When Zr6CI12 (R-3) is calculated with r²SCAN+rVV10, the modulus of rigidity (G) is 16.2 GPa, the elastic modulus is 38.6 GPa, the Poisson ratio is 0.19, the crystal density is 5.60 g/cc, the bulk modulus is 20.7 GPa and the universal anisotropy index A^U is 0.14.
We ran DFT (r2SCAN) on KLi2As (Pmmn) and found that its modulus of rigidity (G) is 14.2 GPa, its elastic modulus is 35.0 GPa, its Poisson ratio is 0.23, its crystal density is 2.28 g/cc, its bulk modulus is 21.1 GPa and its universal anisotropy index A^U is 2.6.
When CdBe4Te5 (Imm2) is calculated with r²SCAN+rVV10, the modulus of rigidity (G) is 33 GPa and the elastic modulus is 84 GPa.
We ran DFT (r2SCAN) on HfVW (Imma) and found that its modulus of rigidity (G) is 54.7 GPa, its elastic modulus is 150 GPa, its Poisson ratio is 0.37, its crystal density is 13.4 g/cc, its bulk modulus is 194 GPa and its universal anisotropy index A^U is 0.17.
When CuRhSnSe4 (Imma) is calculated with DFT (r2SCAN), the modulus of rigidity (G) is 37.8 GPa, the elastic modulus is 97.9 GPa, the Poisson ratio is 0.29, the crystal density is 6.56 g/cc, the bulk modulus is 79.2 GPa and the universal anisotropy index A^U is 0.23.
When LaCuTeSe (P21/c) is calculated with r²SCAN+rVV10, the modulus of rigidity (G) is 32.0 GPa, the elastic modulus is 81.9 GPa, the Poisson ratio is 0.28, the crystal density is 6.86 g/cc, the bulk modulus is 60.8 GPa and the universal anisotropy index A^U is 0.39.
We ran DFT (r2SCAN) on YIr2Zn3 (P6/mmm) and found that its modulus of rigidity (G) is 47.7 GPa, its elastic modulus is 129 GPa, its Poisson ratio is 0.35, its crystal density is 11 g/cc, its bulk modulus is 149 GPa and its universal anisotropy index A^U is 1.5.
We ran DFT (r2SCAN) on SrMg4Pt (Pmma) and found that its modulus of rigidity (G) is 22.3 GPa, its elastic modulus is 56.4 GPa, its Poisson ratio is 0.27, its crystal density is 4.25 g/cc, its bulk modulus is 40.2 GPa and its universal anisotropy index A^U is 0.63.
We ran r²SCAN+U on La3FeO6 (Cmc21) and found that its modulus of rigidity (G) is 46.9 GPa, its elastic modulus is 125 GPa, its Poisson ratio is 0.33, its crystal density is 5.94 g/cc, its bulk modulus is 122 GPa and its universal anisotropy index A^U is 0.26.
When Mg3Ni2Cu (Cmmm) is calculated with DFT (r2SCAN), the modulus of rigidity (G) is 34.0 GPa, the elastic modulus is 90.7 GPa, the Poisson ratio is 0.33, the crystal density is 4.95 g/cc, the bulk modulus is 90.3 GPa and the universal anisotropy index A^U is 8.7.
We ran DFT (r2SCAN) on Sc4O (Pm-3m) and found that its modulus of rigidity (G) is 50.5 GPa, its elastic modulus is 126 GPa, its Poisson ratio is 0.25, its crystal density is 3.41 g/cc, its bulk modulus is 83.7 GPa and its universal anisotropy index A^U is 1.2.
When Sn2SeS (P21/m) is calculated with r²SCAN+rVV10, the modulus of rigidity (G) is 21 GPa and the elastic modulus is 51 GPa.
We ran DFT (r2SCAN) on Sr2Pt7Al12 (P-6) and found that its modulus of rigidity (G) is 48 GPa and its elastic modulus is 129 GPa.
We ran r²SCAN+U on LiMn2O4 (P4332) and found that its modulus of rigidity (G) is 68 GPa and its elastic modulus is 172 GPa. As measured, LiMn2O4 (Fd-3m) has a Young's modulus of 95.73 GPa (nanoindentation).
When K2Ce(NO3)6 (P21/c) is calculated with DFT (r2SCAN), the modulus of rigidity (G) is 9.2 GPa, the elastic modulus is 23.9 GPa, the Poisson ratio is 0.31, the crystal density is 2.78 g/cc, the bulk modulus is 20.4 GPa and the universal anisotropy index A^U is 0.84.
We ran DFT (r2SCAN) on CaBiO3 (R3) and found that its modulus of rigidity (G) is 48.1 GPa, its elastic modulus is 127 GPa, its Poisson ratio is 0.32, its crystal density is 6.60 g/cc, its bulk modulus is 111 GPa and its universal anisotropy index A^U is 0.31.
We ran DFT-PBEsol on Mn2AlB2 MAB phase (Cmmm) and found that its modulus of rigidity (G) is 168 GPa and its elastic modulus is 409 GPa. In experiments on it, the shear modulus is 102 GPa (with 9 to 12 vol% of impurity phases, at 300 K, by resonant ultrasound spectroscopy, on a polycrystal) and the Young's modulus is 243 GPa (with 9 to 12 vol% of impurity phases, at 300 K, by resonant ultrasound spectroscopy, on a polycrystal).
When C6H16Cu2N2O12 (P-1) is calculated with r²SCAN+rVV10, the modulus of rigidity (G) is 10.6 GPa, the elastic modulus is 27.9 GPa, the Poisson ratio is 0.31, the crystal density is 2.19 g/cc, the bulk modulus is 20.7 GPa and the universal anisotropy index A^U is 4.3.
We ran r²SCAN+rVV10 on La2SeS (R-3m) and found that its modulus of rigidity (G) is 39.6 GPa, its elastic modulus is 102 GPa, its Poisson ratio is 0.29, its crystal density is 6.05 g/cc, its bulk modulus is 80.2 GPa and its universal anisotropy index A^U is 2.6.
When La3Te2S (C2/m) is calculated with r²SCAN+rVV10, the modulus of rigidity (G) is 31.1 GPa, the elastic modulus is 80.7 GPa, the Poisson ratio is 0.30, the crystal density is 6.32 g/cc, the bulk modulus is 65.9 GPa and the universal anisotropy index A^U is 3.2.
When C10H8CoN14 (C2/c) is calculated with r²SCAN+rVV10, the modulus of rigidity (G) is 5.6 GPa, the elastic modulus is 15.6 GPa, the Poisson ratio is 0.39, the crystal density is 1.73 g/cc, the bulk modulus is 21.0 GPa and the universal anisotropy index A^U is 4.1.
We ran DFT (r2SCAN) on Cr4Mn3 (I4/mmm) and found that its modulus of rigidity (G) is 81.2 GPa, its elastic modulus is 188 GPa, its Poisson ratio is 0.16, its crystal density is 6.30 g/cc, its bulk modulus is 91.9 GPa and its universal anisotropy index A^U is 0.32.
When MgV10Cu7 (Amm2) is calculated with DFT (r2SCAN), the modulus of rigidity (G) is 46 GPa and the elastic modulus is 126 GPa.
When SrZnF4 (I41/a) is calculated with DFT (r2SCAN), the modulus of rigidity (G) is 20.0 GPa, the elastic modulus is 54.4 GPa, the Poisson ratio is 0.36, the crystal density is 4.41 g/cc, the bulk modulus is 65.7 GPa and the universal anisotropy index A^U is 1.6.
We ran DFT (r2SCAN) on KSrCaNF2 (P3m1) and found that its modulus of rigidity (G) is 31 GPa and its elastic modulus is 78 GPa.
When ZrMn2P2 (I4/mmm) is calculated with DFT (r2SCAN), the modulus of rigidity (G) is 81.2 GPa, the elastic modulus is 203 GPa, the Poisson ratio is 0.25, the crystal density is 6.41 g/cc, the bulk modulus is 131 GPa and the universal anisotropy index A^U is 0.49.
We ran DFT (r2SCAN) on MoMnP2 (P63/mmc) and found that its modulus of rigidity (G) is 113 GPa, its elastic modulus is 271 GPa, its Poisson ratio is 0.19, its crystal density is 6.34 g/cc, its bulk modulus is 143 GPa and its universal anisotropy index A^U is 0.66.
When Ca2CrO3(PO4) (Cm) is calculated with r²SCAN+U, the modulus of rigidity (G) is 32.8 GPa, the elastic modulus is 87.2 GPa, the Poisson ratio is 0.33, the crystal density is 3.01 g/cc, the bulk modulus is 84.6 GPa and the universal anisotropy index A^U is 2.1.
When hexagonal Ni2P is calculated with DFT (r2SCAN), the modulus of rigidity (G) is 44 GPa and the elastic modulus is 122 GPa.
When Mg2ZnSeS2 (Cmc21) is calculated with DFT (r2SCAN), the modulus of rigidity (G) is 23 GPa and the elastic modulus is 61 GPa.
We ran r²SCAN+rVV10 on CaAgBi (P63mc) and found that its modulus of rigidity (G) is 28 GPa and its elastic modulus is 72 GPa.
We ran DFT (r2SCAN) on CsTb7Ni4Cu12Si14Sb2 (P4/mmm) and found that its modulus of rigidity (G) is 57 GPa and its elastic modulus is 141 GPa.